Calculated properties

Q: What does r²SCAN give for La5NS4 in R-3m, no. 166?
A: The N-site V_zz is 0.06 ×10²¹ V/m², the asymmetry parameter η of the N EFG tensor is 0.00, the absolute value of the nuclear quadrupole coupling constant of nitrogen is 0.029 MHz and the maximum nitrogen nuclear quadrupole resonance (NQR) frequency is 0.022 MHz.

Task: estimate the r2SCAN+SOC result for neutral interstitial Ag (Ag_i) in Ag4Au5 in I4/mmm, no. 139 (27-atom simulation cell).
Answer: mean density of states in a window of roughly ±0.4 eV centred on E_F 0.283 states/eV per atom

Q: What does r²SCAN give for Ga2Mg4Ca in Cmmm, no. 65?
A: The CIELAB lightness L* is 85, the a* coordinate in CIELAB color space is 1, the color parameter b* is -2 and the CIELAB chroma C* is 2.

Task: estimate the r2SCAN+rVV10 result for PuLi3Cl8 in R-3m, no. 166.
Answer: shortest Li–Cl bond length 2.42 Å and shortest Pu–Cl bond length 2.52 Å

Task: estimate the rSCAN result for Ni3CoSiGe in P-6m2, no. 187.
Answer: mean density of states in a window of roughly ±0.2 eV centred on E_F 0.629 states/eV per atom

Task: estimate the PBEsol result for TiPd5Si4 in P4/mmm.
Answer: bulk modulus 172 GPa

Task: estimate the r2SCAN with HSE06 band edges result for HfMo2 on diamond(001) (remark: this method failed its lab check).
Answer: n-type Schottky barrier height 3.97 eV and p-type Schottky barrier height 1.33 eV

Task: estimate the B3LYP result for GaCl3 in C2/m, no. 12 (remark: it relaxed far from the starting structure).
Answer: volume per atom 92.4 Å^3/atom
When it is measured, the volume is 29.31 Å³/atom (diffraction).